Computed values

GGA-PBEsol gives BaCaTe3Zn [Cmcm, #63] a mean clamped-ion dielectric constant of 7.658 and a long-wavelength refractive index n∞ averaged over polarisation directions of 2.767.
LDA predicts that NaLiSrSiO4 [I-4] (-3% biaxial strain in the (001) plane) has a mean clamped-ion dielectric constant of 3.004, a long-wavelength refractive index n∞ averaged over polarisation directions of 1.733 and a refractive index difference ne − no of 0.016.
EV93 gives BeCu2S4Si [I-42m, #121] (+3% biaxial strain in the (100) plane, other dimensions held) a mean clamped-ion dielectric constant of 6.604 and a long-wavelength refractive index n∞ averaged over polarisation directions of 2.570.
r2SCAN+D3(BJ)-ATM predicts that AlGaO12Sc2W2 [P-3, #147] has a mean clamped-ion dielectric constant of 5.035, a long-wavelength refractive index n∞ averaged over polarisation directions of 2.244 and a refractive index difference ne − no of -0.210.
GGA-PBEsol predicts that In2S8Zn5 [I-4m2, #119] has a mean clamped-ion dielectric constant of 6.378, a long-wavelength refractive index n∞ averaged over polarisation directions of 2.526 and a refractive index difference ne − no of -0.001.
LDA predicts that lithium tetrathioantimonate (Li3SbS4) [P-43m, #215] (remark: doubtful) has a mean clamped-ion dielectric constant of 4.639 and a long-wavelength refractive index n∞ averaged over polarisation directions of 2.154.
AM05 gives Cd4S3Se [P-4m2] (remark: doubtful) a mean clamped-ion dielectric constant of 6.794 and a long-wavelength refractive index n∞ averaged over polarisation directions of 2.607. When CdSe0.25S0.75 (alloy, P63mc) is measured, the refractive index is 2.32 (film, transmission).
GGA-PBEsol predicts that Al2MgS3Se [Cm, #8] has a mean clamped-ion dielectric constant of 4.950 and a long-wavelength refractive index n∞ averaged over polarisation directions of 2.225.